Computed values

Within HSE12s, a MgAg2GeO4(100) slab (I-4) (10.0 Å slab) is found to have a computed band gap of 2.28 eV. Within HSE, KPSe2S (Immm) is found to have a computed band gap of 1.90 eV. Ta6C3N (R3) was studied in vdW-DF-cx, where its computed band gap equals 0.00 eV. Within r²SCAN, Y5Rh2Pt2 (Cmce) is found to have a computed band gap of 0.00 eV. Within HISS, a CsAuF6(11-20) slab (R-3) (4.0 Å slab) is found to have a computed band gap of 5.49 eV. Within r²SCAN, BaO2 (P21/c) is found to have a computed band gap of 3.17 eV. Ce3Pb3Sn4 (Cmmm) was studied in r²SCAN, where its computed band gap equals 0.00 eV. Within GGA-PBEsol, NbMoAl6 (Cmmm) is found to have a computed band gap of 0.00 eV. Within r²SCAN, Ag2CdGeS4 (Pmn2_1) is found to have a computed band gap of 1.08 eV. When Ag2CdGeS4 (orthorhombic, Pna2_1, Pna21) is measured, the band gap is 2.32 eV. Within HSE, C44H30N4 (P-1) is found to have a computed band gap of 1.97 eV. Within M06-SX, wurtzite GaN (P63mc) (+3% shear strain between [0001] and [1-100]) is found to have a computed band gap of 3.51 eV. Experimentally, unstrained GaN (2H, P63mc) has a band gap of 3.39 eV (direct). Within B3PW91, CaMg2P2 (P-3m1) (-3.6% uniaxial strain along [0001], other dimensions held) is found to have a computed band gap of 2.30 eV. CrF3 (P4/mbm) was studied in HSE, where its computed band gap equals 5.07 eV. SrCdSb2 (P4/nmm) was studied in GGA-PBEsol, where its computed band gap equals 0.00 eV. Within HSE, CdSiAs2 (P-42c) is found to have a computed band gap of 0.50 eV. In the lab, CdSiAs2 (chalcopyrite, I-42d) shows a band gap of 1.55 eV (at Γ). Within HSE06+D3(BJ), Ti4ZrS5Se5 (P3m1) is found to have a computed band gap of 0.00 eV. TaNb3As4Se4 (C2) (external pressure of 2.5 GPa) was studied in GGA-PBEsol, where its computed band gap equals 0.00 eV. The (110) surface of Sr3CaZn2 (P4/mmm) (10.9 Å film) was studied in HSE12s, where its computed band gap equals 0.00 eV. V3PtN (Pm-3m) was studied in r²SCAN, where its computed band gap equals 0.00 eV. chalcopyrite MgSiAs2 (+3.6% shear, axes [001] and [100]) was studied in DD-RSH-CAM, where its computed band gap equals 1.79 eV. As measured, unstrained MgSiAs2 (I-42d) has a band gap of 1.83 eV. Within r²SCAN, PdPbI6 (R-3m) (biaxially strained by +1.5% in the (0001) plane) is found to have a computed band gap of 0.00 eV. Within HSE, Ba2Sn3O8 (C2/m) is found to have a computed band gap of 3.87 eV. LaCuPCl (R-3m) was studied in HSE, where its computed band gap equals 1.42 eV. Within HSE, MgHgSe2 (P3m1) is found to have a computed band gap of 1.11 eV.